First-principles data

r²SCAN+U gives K3Ca2UO6 (space group C2/m) an average net Bader charge per K atom of 0.81 e, an average net Bader charge per Ca atom of 1.55 e, an average net Bader charge per U atom of 2.71 e and an average net Bader charge per O atom of -1.37 e.
r²SCAN+rVV10 gives a WB2(10-12) (P63/mmc)/MgTe(10-10) (P63mc) stack a shortest interatomic distance across the interface of 2.49 Å and an interface dipole (ID) of -0.247 eV.
LDA (VWN) gives YBiO2Te (space group P21/m) a calculated E_gap of 1.24 eV.
PBEsol predicts that tetragonal Al3NAs2 (space group I-4m2, tetragonal) (at a pressure of 12 GPa) has a lowest zone-centre optic mode frequency (negative when imaginary) of 56.43 cm⁻¹, an isotropic average of the lattice thermal conductivity tensor at 300 K of 8.748 W/(m·K), a basal-plane (⊥ c) lattice thermal conductivity at T = 300 K of 11.28 W/(m·K) and a mean phonon thermal conductivity κph at 300 K, excluding phonon-isotope scattering of 8.749 W/(m·K).
r²SCAN+rVV10 gives orthorhombic K5OBr2Cl (space group Immm, orthorhombic) an effective mass of electrons along the crystallographic a axis of 0.42 m₀, a me*[010] of 0.44 m₀ and an electron effective mass along c of 0.48 m₀.
r2SCAN predicts that rhombohedral CaGeTe2 (space group R-3m, rhombohedral) has a band gap Eg neglecting spin-orbit coupling (r2SCAN) of 1.75 eV.
LDA predicts that orthorhombic Ba-Cd-Pt-In compound BaCdPt2In (space group F222, orthorhombic) has a mean atomic volume of 22.7 Å3/atom.
r²SCAN+rVV10 predicts that rhombohedral Sr2PAt (space group R-3m, rhombohedral) has a mean atomic volume of 35.3 Å3/atom.
r²SCAN+U+rVV10 predicts that monoclinic LiTlMnCl4 (lithium thallium manganese chloride) (space group P21/m, monoclinic) has a hull distance of 84 meV/atom, a crystal density of 4.09 g/cm³ and an E_form (SOC) of -1.538 eV per atom.
In the lab, unstrained BaMn2Ge2 (I4/mmm) shows an ordered moment of 3.6 μB (for Mn, roughly, at 2 K, by neutron diffraction). r2SCAN gives tetragonal BaMn2Ge2 (barium manganese germanide) (space group I4/mmm, tetragonal) (+1% isotropic strain within the (001) plane) a mean density of states in a window of roughly ±0.2 eV centred on EF of 0.600 states/eV per atom, a spin polarisation in the vicinity of the Fermi level of -0.66 % and a maximum site-projected spin moment of 3.191 μ_B.
In the lab, CrCl3 (R-3) shows an ordered moment of 2.86 μB (for Cr, at 5.5 K, by neutron diffraction, on a single crystal). optB86b-vdW gives CrCl3 (space group C2/m) a spin magnetic moment of Cr of 2.66 μ_B.
PBEsol gives trigonal Ni-Pt-Al compound Ni2PtAl3 (space group P3m1, trigonal) (-0.5% isotropic strain within the (10-10) plane) a mean density of states in a window of roughly ±0.2 eV centred on EF of 0.496 states/eV per atom, a strain energy Es of 0.528 meV/atom and an average in-plane stress (tensile positive) of -1.269 GPa.
HSE06 predicts that Ag2CdSnSe2S2 (space group C2) has a calculated lowest direct bandgap of 1.02 eV.
r²SCAN+rVV10 with HSE06 band edges gives ErNiSb(110) (F-43m) on La2Hf2O7(110) (Fd-3m) (remark: 4f levels left out) a valence band step from the substrate to the film of 4.40 eV and a conduction band step from the substrate to the film of -1.11 eV.
HSE06+BSE predicts that monoclinic B2S2O9 (space group C2, monoclinic) (+1.5% isotropic strain within the (001) plane) has an electron–hole binding energy of the lowest direct excitonic state of 2.370 eV, a lowest dipole-allowed exciton energy of 6.999 eV and a BSE refractive index at 589 nm of 1.673.
r2SCAN predicts that cubic Nb-Ru-Cu-Sn compound NbRuCuSn (space group F-43m, cubic) (remark: elastically unstable) has a stiffness matrix element C11 of 190 GPa, a stiffness matrix element C12 of 196 GPa and a stiffness matrix element C44 of 70.3 GPa.